white tin (Sn)
functional: PBE+SOC
calculated E_gap: 0.00 eV
lab value: band gap = 0 eV (a metal, no gap)

Nowotny–Juza LiZnP
functional: DD-r2SCANH with spin-orbit coupling
calculated E_gap: 2.06 eV
lab value: band gap = 2.04 eV (optical measurement at room temperature)

hcp Y, ε_biax = +1.5% in the (0001) plane
functional: DFT-PBE
calculated E_gap: 0.00 eV
lab value: unstrained Y (α, P63/mmc): band gap = 0 eV (a metal, no gap)

anti-Ruddlesden-Popper Ca₄P₂O
functional: DFT-HSE06
calculated E_gap: 2.05 eV

EuCoGa₂ (Cmcm, no. 63)
functional: DFT-r2SCAN
calculated E_gap: 0.00 eV

InBN₂ (P4̄m2, no. 115), ε_biax = -1% in the (001) plane
functional: DFT-r2SCAN
calculated E_gap: 1.09 eV

zinc-blende SiGe (F4̄3m, no. 216), (110) surface, H-passivated thin film, t = 3.9 Å
functional: DFT (LDA)
calculated E_gap: 2.18 eV
lab value: Si0.5Ge0.5 (alloy, amorphous): optical gap = 1.43 eV (film, hydrogenated a-Si,Ge:H, about 50 at.% Ge, magnetron sputtered, Tauc plot)

BaCd (Pm-3m)
functional: DFT (LDA)
calculated E_gap: 0.00 eV

CdMn₃Te₄ (I4̄2m, no. 121)
functional: DFT-r2SCAN
calculated E_gap: 1.81 eV

HfVO₄ (P4̄m2, no. 115)
functional: r2SCAN0
calculated E_gap: 2.27 eV

Cs₂AgBiCl₆ (P3̄m1, no. 164)
functional: DD-r2SCANH with spin-orbit coupling
calculated E_gap: 4.77 eV
lab value: Cs2AgBiCl6 (cubic double perovskite, Fm-3m): band gap = 2.77 eV (powder, optical absorption)

AuVF₇ (Cm, no. 8)
functional: r2SCAN+U
calculated E_gap: 0.18 eV

NaBiF₄ (R3̄m, no. 166)
functional: HSE06@PBE
calculated E_gap: 5.98 eV

GeTe, freestanding sheet
functional: DFT-r2SCAN
calculated E_gap: 0.88 eV

NaYMgSb₂ (P3m1, no. 156), start: r²SCAN
functional: GW (G0W0 from r2SCAN)
calculated E_gap: 1.29 eV

CdAu₂F₈ (I4/m, no. 87)
functional: DD-r2SCANH with spin-orbit coupling
calculated E_gap: 5.07 eV

CuAu-ordered GaAlN₂, (001) plane strained biaxially by +2.4%, remaining dimensions unchanged
functional: DFT-HSE06
calculated E_gap: 3.81 eV

CaMg4CdN4 (P-3m1), start: r²SCAN
functional: GW (G0W0 from r2SCAN)
calculated E_gap: 2.61 eV

TiMoVC2 (R3m)
functional: DFT-PBEsol
calculated E_gap: 0.00 eV

B₂SO₆ (P6/mcc, no. 192)
functional: PBE0
calculated E_gap: 9.45 eV

Pt
functional: DFT-PBEsol
calculated E_gap: 0.00 eV
lab value: band gap = 0 eV (a metal, no gap)

AlInN₂ (P3m1, no. 156)
functional: HSE06+D3(BJ)
calculated E_gap: 1.97 eV
lab value: Al0.5In0.5N (alloy, wurtzite, P63mc): optical gap = 2.56 eV (film, sputtered on sapphire, degenerate n-type 10^20-10^21 cm-3, Burstein-Moss shifted)

rock-salt HfN (Fm3̄m, no. 225), 6 GPa
functional: DFT (LDA)
calculated E_gap: 0.00 eV
lab value: HfN (Fm-3m) at ambient pressure: band gap = 0 eV (a metal, no gap)

zinc-blende CdTe (F-43m), -0.5% biaxial strain in the (110) plane
functional: DFT-HSE06
calculated E_gap: 1.32 eV
lab value: unstrained CdTe (F-43m): band gap = 1.47 eV (300 K)